PBEsol gives Cd3Cu2O5 (cadmium copper oxide) (space group Immm) a calculated energy band gap of 0.00 eV.

PBEsol predicts that Ni2Ge (space group P63/mmc) (-0.5% biaxial strain in the (11-20) plane) has a calculated energy band gap of 0.00 eV.

HSE06 predicts that L10 IrMn (space group P4/mmm) (+0.75% uniaxial strain along [001]) has a calculated energy band gap of 0.00 eV.

HSE06 gives the (001) surface plane of Zr3CoGe2 (zirconium cobalt germanide) (space group Pnma) (5.2 Å thick film) a calculated energy band gap of 0.00 eV.

In experiments on BN (3-layer polytype, R3m) at ambient pressure, the optical gap is 5.95 eV (8 K, micro-photoluminescence). rev-vdW-DF2 predicts that r-BN (at a pressure of 4.5 GPa) has a calculated energy band gap of 3.88 eV.

r2SCAN gives LaIrF6 (space group Fm-3m) a calculated energy band gap of 2.82 eV.

HSE06 predicts that SrCu2Sn2 intermetallic (space group C2/m) (-1% [001] uniaxial strain) has a calculated energy band gap of 0.00 eV.

PBE0-1/3 gives ZrTeSe4 (space group C2/m) (+1.5% (100) biaxial strain) a calculated energy band gap of 2.03 eV.

HSE06 gives CdSiBi2 (space group I-42d) (ε = +2% along [100], all other strain components zero) a calculated energy band gap of 0.00 eV.

HSE06 predicts that HfAsS (space group Immm) has a calculated energy band gap of 0.00 eV.

HSE06 gives x-Ca2SiO4 (space group P21/c) a calculated energy band gap of 6.13 eV.

r2SCAN gives Ca2Rh3Sn5 (space group Cmc21) a calculated energy band gap of 0.00 eV.